With DFT-PBEsol, we obtain for B11 AgZr [P4/nmm] a basal-plane resistivity due to electron-phonon scattering at 300 K of 14.10 micro-ohm cm, a phonon-limited resistivity along the c axis at 300 K of 15.85 micro-ohm cm, an electron-phonon coupling strength λ of 0.269 and an electron mean free path λ (300 K) of 9.197 nm.
Calculations on RhRu2 [P-3m1] with DFT-PBEsol yield a basal-plane resistivity due to electron-phonon scattering at 300 K of 7.248 micro-ohm cm, a phonon-limited resistivity along the c axis at 300 K of 12.90 micro-ohm cm, an electron-phonon coupling strength λ of 0.571 and an electron mean free path λ (300 K) of 6.176 nm.
Calculations on VTiC [R3m] (on the lattice of ZrTiC) with DFT-PBEsol yield a basal-plane resistivity due to electron-phonon scattering at 300 K of 44.46 micro-ohm cm, a phonon-limited resistivity along the c axis at 300 K of 45.08 micro-ohm cm, an electron-phonon coupling strength λ of 0.537 and an electron mean free path λ (300 K) of 2.383 nm.
Measurements on AlNb2C (P63/mmc) find a resistivity of 29 μΩ cm (300 K) and a resistivity of 39 μΩ cm (295 K). With DFT-PBEsol, we obtain for AlNb2C MAX phase [P63/mmc] a basal-plane resistivity due to electron-phonon scattering at 300 K of 12.04 micro-ohm cm, a phonon-limited resistivity along the c axis at 300 K of 56.42 micro-ohm cm, an electron-phonon coupling strength λ of 0.357 and an electron mean free path λ (300 K) of 8.883 nm.
In experiments on Ti2CGe (P63/mmc), the resistivity is 30 μΩ cm (211 MAX phase, 300 K). With DFT-PBEsol, we obtain for Ti2CGe MAX phase a basal-plane resistivity due to electron-phonon scattering at 300 K of 14.98 micro-ohm cm, a phonon-limited resistivity along the c axis at 300 K of 18.91 micro-ohm cm, an electron-phonon coupling strength λ of 0.324 and an electron mean free path λ (300 K) of 8.741 nm.
In experiments on Sc (P63/mmc), the resistivity is 70.9 μΩ cm (in the basal plane, 295 K, handbook value) and the resistivity is 26.9 μΩ cm (along c, 295 K, handbook value). With DFT-PBEsol, we obtain for hcp Sc [P63/mmc] a basal-plane resistivity due to electron-phonon scattering at 300 K of 62.67 micro-ohm cm, a phonon-limited resistivity along the c axis at 300 K of 24.75 micro-ohm cm, an electron-phonon coupling strength λ of 0.504 and an electron mean free path λ (300 K) of 2.272 nm.
Experiment gives unstrained MgB2 (P6/mmm) a resistivity of 9.6 μΩ cm (polycrystal, 300 K), a resistivity of 14.4 μΩ cm (polycrystal, 300 K, fully dense, minor MgO, four-probe) and an electron–phonon coupling constant of 0.9 (by McMillan's formula, from measured Tc and average phonon energy, mu* = 0.1 assumed). With DFT-PBEsol, we obtain for AlB2-type MgB2 [P6/mmm] (+0.8% uniaxial strain along [0001]) a basal-plane resistivity due to electron-phonon scattering at 300 K of 6.144 micro-ohm cm, a phonon-limited resistivity along the c axis at 300 K of 5.854 micro-ohm cm, an electron-phonon coupling strength λ of 0.605 and an electron mean free path λ (300 K) of 19.10 nm.
When unstrained Ir (Fm-3m) is measured, the electron–phonon coupling constant is 0.34 (by McMillan's formula, inverted McMillan formula from Tc and the Debye temperature). When unstrained Ir (ccp, Fm-3m) is measured, the resistivity is 4.71 μΩ cm (273 K). When unstrained Ir (fcc, Fm-3m) is measured, the resistivity is 5.3 μΩ cm (273 K). Calculations on fcc Ir ((001) plane strained biaxially by +1.5%) with DFT-r2SCAN yield a basal-plane resistivity due to electron-phonon scattering at 300 K of 5.263 micro-ohm cm, a phonon-limited resistivity along the c axis at 300 K of 5.454 micro-ohm cm, an electron-phonon coupling strength λ of 0.465 and an electron mean free path λ (300 K) of 7.622 nm.